DFT results

crystal & space group & method & result & measured \\
\hline
CrNiP & Pnma & DFT-r2SCAN & volume 11.8 Å^3/atom & - \\
HfPt$_{6}$Sn & P4/mmm & DFT-r2SCAN & optical absorption per unit volume of a small spherical particle in water between 400 and 700 nm 8.6 μm²/μm³; optical absorption per unit volume of a small spherical particle in water between 700 and 1350 nm 2.1 μm²/μm³ & - \\
B1 ScSe & - & DFT-r2SCAN & volume 20.4 Å^3/atom & volume = 20.09 Å³/atom (diffraction) \\
Ag2Ga2Al3 & P-1 & DFT-r2SCAN & imaginary dielectric function ε$_{2}$ (interband only) at 3 eV 12; imaginary dielectric function ε$_{2}$ (interband only) at 5 eV 2.3 & - \\